Formula  Space group  Case  Functional  Remark  Result  measured
Si3PH6  I213, No. 199  -  DFT-r2SCAN  -  optical dielectric constant calculated with r2SCAN 1.70  -
Pd2Pt2SiGe  P3m1, No. 156  1 + 1 superlattice  DFT-PBEsol  -  V/N 15 A^3/atom  -
LiSrAs  P4/nmm, No. 129  -  r²SCAN+SOC  -  V/N 23 A^3/atom  LiSrAs (Pnma): volume 23.13 Å³/atom (295 K, diffraction)
ScPd3Zn2  Cmmm  -  DFT-r2SCAN  -  elastic modulus c11 187 GPa; elastic modulus c12 122 GPa; elastic modulus c13 118 GPa; elastic modulus c22 196 GPa; elastic modulus c23 123 GPa; elastic modulus c33 188 GPa  -
rocksalt CeS  -  -  SCAN  in its own antiferromagnetic order  magnetic moment 0.0 Bohr magnetons per atom  -
Ho8Th  I4/mmm, No. 139  -  isotropic Eliashberg theory in r²SCAN  -  Tc obtained from the isotropic Eliashberg equations with the r²SCAN functional 4.4 K  -
C18H12F4MnN2O6  P-1, No. 2  -  r²SCAN+rVV10  -  net magnetic moment of the monolayer 5 μB per formula unit; vertical distance between the top and bottom atoms of a layer 5.39 Å; basal spacing of the crystal 3.09 Å; shortest distance between atoms in adjacent layers 2.33 Å  -
K5HCl4  R-3m, No. 166  -  r²SCAN+rVV10  -  average Bader charge of K 0.84 e; average Bader charge of H -0.79 e; average Bader charge of Cl -0.85 e  -